First-principles data

r²SCAN gives La2Pd6B in R-3m a V/N of 17.5 Å3/atom. PBEsol predicts that Cd2SiS4 in I-42m has a V/N of 23.9 Å3/atom. r²SCAN+rVV10 gives Cs2AgPmI6 in P-3m1 a V/N of 42.7 Å3/atom. r²SCAN predicts that YPt3Ga2 in P63/mmc has a V/N of 17.1 Å3/atom. r²SCAN+rVV10 gives Ba6CoIn2Ta3O18 in R-3m a V/N of 14.2 Å3/atom. r²SCAN gives MgSnO3 in C2/m a V/N of 11.8 Å3/atom. SevenNet-l3i5 (machine-learned potential) predicts that Tl2SrPb2Se4 in C2/m (remark: doubtful: it relaxed to a cell whose proportions differ from the given one's by over 8%) has a V/N of 34.2 Å3/atom. r²SCAN gives In3B2PAs4 in Imm2 a V/N of 21.4 Å3/atom. r²SCAN gives LaGd3V4O16 in C222 a V/N of 14.1 Å3/atom. r²SCAN gives V6WRe in P4/mmm a V/N of 13.7 Å3/atom. PBEsol predicts that ZrV2Ti3Ge2Si in Amm2 has a V/N of 15.6 Å3/atom. r²SCAN gives YRh3SiB in P-6m2 a V/N of 14.6 Å3/atom. HSE06 predicts that Ba2LaBO5 in I4/mcm has a V/N of 14.2 Å3/atom. r²SCAN gives FrIF2 in R-3m a V/N of 34.8 Å3/atom. r²SCAN gives cubic BaZrO3 in Pm-3m a V/N of 14.9 Å3/atom. Experimentally, BaZrO3 (Pm-3m) has a volume of 14.73 Å³/atom (diffraction). r²SCAN+U gives BaCuF4 in I4/mcm a V/N of 16.4 Å3/atom. As measured, BaCuF4 (Cmc21) has a volume of 14.46 Å³/atom (diffraction). r²SCAN predicts that MnPd2Sn4 in R-3m has a V/N of 21.6 Å3/atom. r²SCAN+U gives MnSb2O6Se in C2/c a V/N of 15.1 Å3/atom. r²SCAN+rVV10 predicts that Zr6MoTe2 in P-62m has a V/N of 21.9 Å3/atom. HSE12 gives SmAsO4 in I41/a (+0.8% biaxial strain in the (001) plane) a V/N of 12.3 Å3/atom. r²SCAN+U predicts that HfW4O12 in I4/mmm has a V/N of 12.7 Å3/atom. SevenNet-l3i5+D3(BJ) (machine-learned potential) gives C2H8MgN2O4S2 in P21/c a V/N of 12.0 Å3/atom. In experiments on it, the volume is 12.83 Å³/atom (diffraction). r²SCAN+SOC predicts that ordered Rb0.5Li0.5Br in Immm (+0.75% axial strain in the [100] direction) has a V/N of 31.6 Å3/atom. As measured, unstrained Rb0.5Li0.5Br (Cmcm) has a volume of 31.56 Å³/atom (diffraction). r²SCAN+U predicts that MnScThO5 in P-1 has a V/N of 12.4 Å3/atom.